Calculations on tetragonal mercury(II) bromide (HgBr2) (P42/mnm, no. 136) with r2SCAN+rVV10 yield a net magnetization of 0.00 Bohr magnetons per atom.
Calculations on the (010) surface of Ca2GaSn (Amm2) (6.8 Å film) with PBEsol yield a work function of 3.41 eV.
Calculations on TlBi3O4I2 (Amm2) with r2SCAN with spin-orbit coupling yield a valley splitting at the valence band maximum (r2SCAN) of 14 meV.
Calculations on tetragonal Cs2 F6 K1 Mn1 (I4/mmm, no. 139) with r2SCAN+U+rVV10 yield an average volume per atom of 18.0 Å³ per atom.
With r2SCAN+rVV10, we obtain for monoclinic Hg2MoO4·H2O (C2/c, no. 15) a density ρ of 6.48 g/cm³, an energy relative to competing phases of 41 meV per atom and an E_coh per atom of 3.90 eV per atom.
Calculations on tetragonal Fe1 Hf2 Si2 (P4/mbm, no. 127) with r2SCAN yield a maximum local moment m_max of 2.33 μ_B, a magnetic polarization J of 0.00 T, an absolute value of the spin polarization at EF of 0.0 % and a ferromagnetic stabilization energy relative to the lowest competing magnetic order of -45 meV per magnetic atom.
With LDA, we obtain for hcp cadmium metal (at 1 GPa) (remark: without LO-TO splitting) a highest optical phonon frequency at Γ of 130 cm-1.
With PBEsol with the coupling to phonons, we obtain for rhombohedral S5 Sc4 Tb1 (R-3m, no. 166) a γ of 19.40 mJ/(mol K²).
Calculations on hexagonal Mo1 Te4 W1 (P-6m2, no. 187) (-1.5% biaxial strain in (0001), no Poisson relaxation) with HSE06@PBE yield a calculated bandgap of 1.04 eV.
With r2SCAN+rVV10, we obtain for tetragonal lithium hydroxide (LiOH) (P4/nmm, no. 129) a calculated bandgap of 4.89 eV.
Calculations on a 2D sheet of trigonal Hf3 Se8 Sn1 (P-3m1, no. 164) (layer count 2) with r2SCAN+rVV10 yield a cleavage energy of 0.30 J/m².
Calculations on CsCl-type cesium bromide (Pm-3m, no. 221) (at 2 GPa) with GW (G0W0 from PBE) yield a calculated minimum direct energy gap of 6.727 eV. Measurements on CsBr (Pm-3m) at ambient pressure find a band gap of 7.5 eV (mean value).
Calculations on tetragonal lithium telluride (Li2Te) (P4/nmm, no. 129) with r2SCAN+rVV10 yield a net magnetization of 0.00 Bohr magnetons per atom.
Calculations on rhombohedral Bi2 Cs2 Ge1 Te5 (R3m, no. 160) with r2SCAN+rVV10 yield a frequency of the lowest Γ-point optical mode of 20 cm-1, a maximum zone-center phonon frequency with LO-TO splitting of 156 cm-1 and a mean infrared-active phonon frequency of 34 cm-1.
With PBEsol, we obtain for rock-salt SrO (Fm-3m) (-0.5% biaxial strain in the (111) plane) a cell length a of 5.123 Å, a density ρ of 5.119 g/cm³, an avg. NN distance rNN of 2.562 Å, a min. O–1NN distance of 2.562 Å, a longest O–neighbour distance in the first coordination sphere of 2.562 Å and an ε⊥ (normal to the (111) plane) of 0.351 %. Experimentally, unstrained SrO (Fm-3m) has a = 4.931 Å (diffraction). Experimentally, unstrained SrO (rock salt, Fm-3m) has a density of 4.99 g/cm³ (300 K, X-ray density).
With HSE06, we obtain for monoclinic Br4 Li1 Mn1 (P21/c, no. 14) a maximum local moment m_max of 3.97 μ_B, a magnetic polarization J of 0.30 T and a ferromagnetic stabilization energy relative to the lowest competing magnetic order of 3 meV per magnetic atom.
With PBEsol, we obtain for Li2Mg2BiAs (P21/m) (4 + 4 superlattice) a ΔHf of -0.52 eV per atom.
Calculations on O substituting for F in Li3FeF6 (P-31m) (5.56% O) with PBE yield a total magnetic moment per cell of 14 μ_B and a largest local magnetic moment (spin contribution) of 3.604 μ_B.
Calculations on a 2D sheet of trigonal hafnium ditelluride (HfTe2) (P-3m1, no. 164) (layer count 2) with PBE+D3(BJ) yield a cleavage energy of 0.54 J/m².
Calculations on a 2D sheet of 3R-gallium(II) selenide (layer count 3) with PET-OMAD-S+D3(BJ) (machine-learned potential) yield a cleavage energy of 0.51 J/m².
Calculations on monoclinic Ag1 In2 Li1 Po4 (Pc, no. 7) with r2SCAN+rVV10 yield a shear modulus G of 9 GPa and a Young's modulus (Y) of 24 GPa.
With r2SCAN+rVV10, we obtain for orthorhombic Eu1 Sn1 Zn1 (Imm2, no. 44) an average volume per atom of 24.6 Å³ per atom.
Calculations on CsNa2Sb (Pmmn) with HSE06 yield a calculated smallest valence-to-conduction band separation at the same k-point of 1.02 eV.
With DD-r2SCANH with spin-orbit coupling, we obtain for monoclinic Ac2 Ca1 O3 Te1 (C2/m, no. 12) a calculated bandgap of 3.74 eV.